Measured properties

Q: What unit cell volume has been measured for Ag2Te (isometric high-temperature form, face-centered, Fm-3m, 12 atoms per cell, above 149.5 C)?
A: 283.9 Å³, or 23.65 Å³ per atom.

Q: What unit cell volume has been measured for MnCu2Al (Fe3Si type (L2_1), Fm-3m, Z = 4)?
A: 206.4 Å³, or 12.90 Å³ per atom.

Task: give the experimental result for BPO4 (I-4, Z = 2, diffraction).
Answer: unit cell volume 124.6 Å³, or 10.38 Å³ per atom

Task: give the experimental result for Dy3BWO9 (hexagonal, P63, Z = 2, 300 K, powder XRD).
Answer: unit cell volume 335.2 Å³, or 11.97 Å³ per atom

Q: What unit cell volume has been measured for NaInSe2 (CsCl2I type, R-3m, hexagonal axes, 12 atoms per cell)?
A: 285.4 Å³, or 23.79 Å³ per atom.

Q: What unit cell volume has been measured for HfN (B1 (NaCl), Fm-3m, Z = 4)?
A: 92.59 Å³, or 11.57 Å³ per atom.

Task: give the experimental result for Ca2MgSi2O7 (P-421m, Z = 2, 348 K, diffraction).
Answer: unit cell volume 307.7 Å³, or 12.82 Å³ per atom

Task: give the experimental result for BaTiO3 (cubic perovskite, Pm-3m, 5 atoms per cell, above the Curie point).
Answer: unit cell volume 64.43 Å³, or 12.89 Å³ per atom

Task: give the experimental result for YFe4Cu3O12 (Im-3, Z = 2, 300 K, diffraction).
Answer: unit cell volume 390.2 Å³, or 9.76 Å³ per atom

Q: What unit cell volume has been measured for SnTe (rock salt, Fm-3m, Z = 4)?
A: 252.4 Å³, or 31.55 Å³ per atom.

Q: What unit cell volume has been measured for EuAu2Si2 (ThCr2Si2 type, I4/mmm, Z = 2, X-ray powder diffraction)?
A: 191.5 Å³, or 19.15 Å³ per atom.

Task: give the experimental result for N2H16FeC6P2O6 (P-1, Z = 2, 183 K, diffraction).
Answer: unit cell volume 651.1 Å³, or 9.87 Å³ per atom

Task: give the experimental result for B (R-3m, hexagonal axes, 36 atoms per cell, diffraction).
Answer: unit cell volume 263.5 Å³, or 7.32 Å³ per atom

Q: What unit cell volume has been measured for BaCdS2 (Pnma, 16 atoms per cell, diffraction)?
A: 422.1 Å³, or 26.38 Å³ per atom.

Q: What unit cell volume has been measured for CaFeH8C5N6O5 (P-1, Z = 2, diffraction)?
A: 644.8 Å³, or 12.40 Å³ per atom.

Q: What unit cell volume has been measured for Ta6Co16Si7 (Th6Mn23 type (G phase), Fm-3m, 116 atoms per cell)?
A: 1413 Å³, or 12.18 Å³ per atom.